DFT results

crystal & space group & system & expt. & method & remark & result \\
\hline
Ga₂AsP (001) [zincblende (100)]/CuSbS₂ (001) junction & - & - & - & r²SCAN+rVV10 with HSE06 band edges & - & valence offset (film less substrate) 0.00514 eV; conduction offset (film less substrate) 0.125 eV \\
(0001) SnPdEr surface & P-62m, #189 & Er₃Pd termination above Pd₂Sn₃ & - & r2SCAN meta-GGA & - & work function 3.2 eV \\
MoAg₃O₃F₃ & R3, #146 & p-type transport & - & HSE06+SOC & - & Seebeck coefficient at 300 K (doping 1e+18 per cm³) 702 μV/K; Seebeck coefficient at 300 K (doping 1e+19 per cm³) 504 μV/K; Seebeck coefficient at 300 K (doping 1e+20 per cm³) 306 μV/K; Seebeck coefficient at 300 K (doping 1e+21 per cm³) 125 μV/K \\
AuNi₃C & Pm-3m, #221 & - & - & r2SCAN meta-GGA & - & mean Bader charge (Ni) 0.49 e; mean Bader charge (Au) -0.45 e; mean Bader charge (C) -1.01 e \\
PdCoO₂ delafossite & - & - & - & r2SCAN meta-GGA & - & formation energy -1.1 eV per atom \\
(100) Mn₂Sb₃Te surface & Pm, #6 & half a plane of Mn termination above Sb & - & r2SCAN meta-GGA & - & work function 4.6 eV \\
BiYO₂I₂ & P4mm, #99 & 2D slab, 2-layer slab & - & r²SCAN+D3(BJ) & - & cleavage energy 0.3 J/m² \\
GaP & P42/mnm & - & GaP (sphalerite, F-43m): refractive index = 3.37; GaP (zincblende, F-43m): refractive index = 3.452 (300 K) & r²SCAN shifted to the HSE06 gap & - & refractive index at 589 nm (across c) 3.23; refractive index at 589 nm (along c) 3.09 \\
(112) Cu₂SrSi₂ surface & I4/mmm, #139 & - & - & r2SCAN meta-GGA & - & work function 3.9 eV \\
Ba2AcRhO6 & C2/m & - & - & r2SCAN meta-GGA & - & Curie temperature 149 K; mean field temperature 186 K; Curie Weiss temperature 186 K; magnon bandwidth 66 meV \\
bismuth hafnium tantalum oxide glass (Bi₀.₅₈Hf₀.₂₄Ta₀.₁₈O₁.₈) & - & - & - & r²SCAN+rVV10 & a learned potential made the glass & density 8.689 g/cm³; Young's modulus 66.631 GPa; mean coordination of the cations 5.716; mean bond length 2.200 Å; formation energy -2.327 eV/atom \\
Sn₅SbTe₄ & I4/mmm, #139 & - & - & r²SCAN+rVV10 & - & field gradient Vzz (Sb) -10.2 ×10²¹ V/m²; field gradient's asymmetry (Sb) 0.00; quadrupole coupling size (Sb) 134 MHz; highest NQR line (Sb) 40.2 MHz \\
Ga₂Ru₅La₂ & R-3m, #166 & - & - & r2SCAN meta-GGA & - & volume 18 Å³ per atom \\
Ca₃Sc₃Si₂TaO₁₄ & P321, #150 & - & - & r2SCAN meta-GGA & doubtful & hole mass (harmonic mean over directions) 3.978 m_e \\
rutile NbO₂ & - & - & - & r2SCAN meta-GGA & - & net magnetic moment 0.0 μB per atom \\
InPt₂Sr₂ & Immm, #71 & - & - & r2SCAN meta-GGA & - & mean Bader basin volume (Sr) 19.5 Å³; mean Bader basin volume (Pt) 30.3 Å³; mean Bader basin volume (In) 26.4 Å³ \\
La3Ag2Zn2 & Immm & - & - & r2SCAN meta-GGA & - & colour CIELAB (L*) 84; colour CIELAB (a*) 2; colour CIELAB (b*) 10; colour CIELAB (C*) 10 \\
Sc3RuB7 & Cmcm & - & - & r2SCAN meta-GGA & - & bulk modulus 204 GPa \\
MnBa₂O₃F & P4/nmm, #129 & - & - & r²SCAN+U & - & rms displacement at 298 K (Ba, c) 0.087 Å; rms displacement at 298 K (Ba, perpendicular to c) 0.081 Å; rms displacement at 298 K (Mn, c) 0.083 Å; rms displacement at 298 K (Mn, perpendicular to c) 0.066 Å; rms displacement at 298 K (O, c) 0.105 Å; rms displacement at 298 K (O, perpendicular to c) 0.089 Å \\
Ca₁₁Si₄O₁₈S & I4/mmm, #139 & electron carriers & - & HSE06+SOC & - & Seebeck coefficient at 900 K (doping 1e+18 per cm³) -535 μV/K; Seebeck coefficient at 900 K (doping 1e+19 per cm³) -338 μV/K; Seebeck coefficient at 900 K (doping 1e+20 per cm³) -157 μV/K \\
Ag3Sn2Ge3P6 & I-43m & electrons & - & r²SCAN+SOC & The undoped crystal's own electrons and holes change the coefficient by 10 μV/K or more up to 10¹⁸ per cm³ at 300 K, up to 10¹⁹ at 600 K and up to 10²⁰ at 900 K, and the second set's often at heavier doping and lower temperature too. Those values hang on the gap, and on giving electrons and holes the same relaxation time. r2SCAN usually makes a gap too narrow. HSE06 gives these bands a gap of 0.49 eV & Seebeck coefficient at 900 K (doping 1e+18 per cm³) -72 μV/K; Seebeck coefficient at 900 K (doping 1e+19 per cm³) -100 μV/K; Seebeck coefficient at 900 K (doping 1e+20 per cm³) -198 μV/K; Seebeck coefficient at 900 K (doping 1e+21 per cm³) -98 μV/K \\
GeO₂ & Pna2₁, #33 & - & GeO2 (P42/mnm): volume = 9.21 Å³/atom (diffraction) & PET-MAD-S 1.6 (machine-learned potential) & - & volume 15 Å³ per atom \\
D03 Fe3Ga & Fm-3m & - & - & PBEsol+DMFT & - & largest lasting moment of a d shell in the paramagnet 2.352 μB; largest instantaneous moment of a d shell 2.629 μB \\
Pt₃PdSr₂As₄ & P-4m2, #115 & - & - & r2SCAN meta-GGA & - & states at the Fermi level 0.59 per eV per atom \\